DFT results

Compound  Symmetry  experiment  Method  Remark  Result
rhombohedral Pb4HgS5  R-3m  -  PET-MAD-S 1.6 (machine-learned potential)  -  single-crystal elastic constant C11 6.45 GPa; single-crystal elastic constant C12 125.7 GPa; single-crystal elastic constant C13 46.74 GPa; single-crystal elastic constant C33 83.50 GPa; single-crystal elastic constant C44 -76.90 GPa
tetragonal ScNbGa  P4/nmm  -  MACE-MPA-0 (machine-learned potential)  -  single-crystal elastic constant C11 102.4 GPa; single-crystal elastic constant C12 140.4 GPa; single-crystal elastic constant C13 51.26 GPa; single-crystal elastic constant C33 151.9 GPa; single-crystal elastic constant C44 50.46 GPa
cubic Eu  Im-3m  -  r2SCAN0  in the listed cell's axes, as a mean over any domains of the calculated Cmme structure  single-crystal elastic constant C11 21.4 GPa; single-crystal elastic constant C12 9.37 GPa; single-crystal elastic constant C13 9.37 GPa; single-crystal elastic constant C33 21.4 GPa; single-crystal elastic constant C44 16.8 GPa; single-crystal elastic constant C66 16.8 GPa
PtCuAl  P-3m1  -  MACE-MPA-0 (machine-learned potential)  -  single-crystal elastic constant C11 223.9 GPa; single-crystal elastic constant C12 128.8 GPa; single-crystal elastic constant C13 90.10 GPa; single-crystal elastic constant C33 249.1 GPa; single-crystal elastic constant C44 16.71 GPa
monoclinic B4C  Cm  -  BLYP  in the model cell's axes, which needn't be the real crystal's  single-crystal elastic constant C11 496 GPa; single-crystal elastic constant C12 81.9 GPa; single-crystal elastic constant C13 83.1 GPa; single-crystal elastic constant C33 534 GPa; single-crystal elastic constant C44 211 GPa; single-crystal elastic constant C66 186 GPa
rhombohedral LiAlS2  R-3m  -  AM05  doubtful: the cell is unstable against strain in DFT  single-crystal elastic constant C11 110.1 GPa; single-crystal elastic constant C12 29.20 GPa; single-crystal elastic constant C13 18.94 GPa; single-crystal elastic constant C33 186.1 GPa; single-crystal elastic constant C44 -16.95 GPa
orthorhombic Tl2SeO4  Pnma  -  HSEsol  it relaxed far from the starting structure; from a calculation that gave no moduli  single-crystal elastic constant C11 21.1 GPa; single-crystal elastic constant C12 11.2 GPa; single-crystal elastic constant C13 15.2 GPa; single-crystal elastic constant C33 27.9 GPa; single-crystal elastic constant C44 -0.9 GPa; single-crystal elastic constant C66 5.3 GPa
Rb2InBr5  P4/mmm  -  B3LYP  -  single-crystal elastic constant C11 16.53 GPa; single-crystal elastic constant C12 1.33 GPa; single-crystal elastic constant C13 3.42 GPa; single-crystal elastic constant C33 32.13 GPa; single-crystal elastic constant C44 -1.53 GPa; highest zone-center phonon frequency of the computed cell 184.1 cm⁻¹
body-centered cubic Li  -  C11 = 13.42 GPa (bcc, single crystal, 298 K), C12 = 11.44 GPa (bcc, single crystal, 298 K), C44 = 9.6 GPa (single crystal)  HSE06+D3  from a calculation that gave no moduli  single-crystal elastic constant C11 15.2 GPa; single-crystal elastic constant C12 15.6 GPa; single-crystal elastic constant C13 15.6 GPa; single-crystal elastic constant C33 15.2 GPa; single-crystal elastic constant C44 10.7 GPa; single-crystal elastic constant C66 10.7 GPa
rhombohedral AcHClI  R3m  -  PET-MAD-S 1.6+D3(BJ) (machine-learned potential)  -  single-crystal elastic constant C11 75.02 GPa; single-crystal elastic constant C12 22.33 GPa; single-crystal elastic constant C13 14.40 GPa; single-crystal elastic constant C33 45.47 GPa; single-crystal elastic constant C44 14.72 GPa
rhombohedral LaPdAs2  R-3m  -  PET-MAD-S 1.6 (machine-learned potential)  doubtful: it relaxed to a cell whose proportions differ from the given one's by over 8%  single-crystal elastic constant C11 96.48 GPa; single-crystal elastic constant C12 65.05 GPa; single-crystal elastic constant C13 47.53 GPa; single-crystal elastic constant C33 136.9 GPa; single-crystal elastic constant C44 -4.69 GPa
hexagonal VTaCN  P-6m2  -  MACE-MPA-0 (machine-learned potential)  -  single-crystal elastic constant C11 161.6 GPa; single-crystal elastic constant C12 161.7 GPa; single-crystal elastic constant C13 115.2 GPa; single-crystal elastic constant C33 428.5 GPa; single-crystal elastic constant C44 65.18 GPa
tetragonal CsCuBr2  P4/nmm  -  PET-OMAD-S (machine-learned potential)  -  single-crystal elastic constant C11 30.37 GPa; single-crystal elastic constant C12 35.86 GPa; single-crystal elastic constant C13 6.50 GPa; single-crystal elastic constant C33 32.96 GPa; single-crystal elastic constant C44 4.19 GPa
tetragonal Mg2Sc2Pt4B  I4/mmm  -  DFT (PBEsol)  doubtful: the cell is unstable against strain in DFT  single-crystal elastic constant C11 127.9 GPa; single-crystal elastic constant C12 158.8 GPa; single-crystal elastic constant C13 103.5 GPa; single-crystal elastic constant C33 201.8 GPa; single-crystal elastic constant C44 22.44 GPa
hexagonal W5B21  P63/m  -  HSEsol  perhaps far from converged in the k-mesh; in the model cell's axes, which needn't be the real crystal's  single-crystal elastic constant C11 674 GPa; single-crystal elastic constant C12 115 GPa; single-crystal elastic constant C13 156 GPa; single-crystal elastic constant C33 595 GPa; single-crystal elastic constant C44 289 GPa; single-crystal elastic constant C66 280 GPa
tetragonal CdCuO2  I-42d  -  MACE-MPA-0 (machine-learned potential)  -  single-crystal elastic constant C11 103.9 GPa; single-crystal elastic constant C12 109.8 GPa; single-crystal elastic constant C13 106.9 GPa; single-crystal elastic constant C33 133.6 GPa; single-crystal elastic constant C44 33.75 GPa